DFT results

[DFT-r2SCAN] W6VTa4Hf2 (space group Cm): bulk modulus = 232 GPa
[DFT-r2SCAN] Rh2NbHf3 (space group P4/mmm): volume = 18 Å³/atom
[DFT-r2SCAN] Sn3Fe2ZnCu6S12 (space group I-4): volume = 20 Å³/atom
[r2SCAN+rVV10] orthorhombic GeS(100) with an orthorhombic ZrSi(010) overlayer: shortest distance across = 2.54 Å, interface dipole = 0.06 eV
[r2SCAN+rVV10] tetragonal LaOCl(001) with a tetragonal BaS3(100) overlayer: work of separation = 0.455 J/m², shortest distance across = 2.95 Å, interface dipole = -0.199 eV
[DFT-r2SCAN] Ru2Sr4O9 (space group P321): electron mass (in the ab plane) = 20 m_e, electron mass (along c) = 30 m_e
[r2SCAN+rVV10] Bi2ZnBa (space group I4/mmm), neutral Zn vacancy (V_Zn), Zn-rich limit: unrelaxed formation energy = 0.80 eV
[DFT-r2SCAN] Cr16GaCd6GeAsS31 (space group Cm): largest atomic moment = 2.82 μB, magnetisation = 0.52 T, lead of parallel spins over the best other order = 7 meV per magnetic atom
[CAM-B3LYP] Al2In5As7 (space group R3m), at the lattice parameters of In5Al2P7: theoretical band gap = 3.8 eV
[DFT-r2SCAN] Pt4Ca2As2P (space group I-4m2) (remark: the magnetic order is undecided): net moment = 0.0 μB/atom
[DFT-r2SCAN] thoreaulite (Ta2SnO6): elastic constant (C11) = 220 GPa, elastic constant (C12) = 86.4 GPa, elastic constant (C13) = 65.7 GPa, elastic constant (C22) = 219 GPa, elastic constant (C23) = 97.1 GPa, elastic constant (C33) = 223 GPa
[DFT-r2SCAN] Sc4Se5S (space group C2/m): states at the Fermi level = 0.038 per eV per atom
[DFT-r2SCAN] TaS2 (tantalum disulfide) (space group P63/mmc): volume = 21 Å³/atom; vs measured: volume 19.18 Å³/atom (diffraction)
[DFT (LDA)] Al3Zn3Ag2 (space group R32) (remark: doubtful): density of states within about 0.2 eV of the Fermi level = 0.168 states/eV per atom
[r2SCAN with hybrid band edges] film of a-AlSmO3 on InAs (remark: a learned potential made the glass; this method failed its lab check; 4f levels left out): electron barrier = 3.504 eV, hole barrier = 2.487 eV
[DFT-r2SCAN] Pd4PtAg5 (space group P-1) (remark: metallic, and in good metals electrons carry most of the heat): bulk over shear modulus = 3.23, longitudinal sound speed = 4.14 km/s, transverse sound speed = 1.94 km/s, mean sound speed = 2.18 km/s, Debye temperature = 258 K, minimum lattice thermal conductivity = 0.70 W/(m K)
[r2SCAN+rVV10] CoAl(110)/Al2O3(01−12) (corundum structure) (remark: this method failed a lab check: a work of adhesion's change between two substrates): work of separation = 1.40 J/m², work of adhesion (at most twice the metal's surface energy) = 1.40 J/m², contact angle = 118 degrees
[r2SCAN+rVV10] rock-salt CrN (space group Fm-3m): bulk modulus = 274 GPa; vs measured: bulk modulus 257 GPa (powder, 300 K, synchrotron X-ray diffraction in a large-volume press)
[HSE06+BSE] elpasolite-type AlNaCs2F6, -1% isotropic strain within the (001) plane: binding energy of the lowest direct exciton = 1.346 eV, refractive index at 589 nm with excitons = 1.556
[DFT-PBEsol] BiSc4Ag2AsSe4 (space group C222): highest zone-centre vibration of the computed cell = 275.4 cm⁻¹, energy of mixing from AgSc2AsSe2 and AgSc2BiSe2 in the I-4m2 structure = 0.229 meV/atom
[DFT-r2SCAN] CaLaY2 (space group P4mm): mean Bader basin volume (Ca) = 22.8 Å³, mean Bader basin volume (La) = 46.9 Å³, mean Bader basin volume (Y) = 38.0 Å³
[r2SCAN+rVV10] AuRbI2Br (space group C2/m): nearest neighbours (Au–Br) = 2.45 Å, nearest neighbours (Au–I) = 2.68 Å, nearest neighbours (Rb–Br) = 3.48 Å
[DFT-r2SCAN] InAuTiHf (space group P4mm): field gradient's asymmetry (Hf) = 0.00, field gradient Vzz (Ti) = 1.91 ×10²¹ V/m², field gradient's asymmetry (Ti) = 0.00
[r2SCAN with HSE06 band edges] Ba6SrZr(BO3)6 (space group R-3), interstitial H, in the growth that favours it most: formation energy with Fermi level in mid gap = 1.42 eV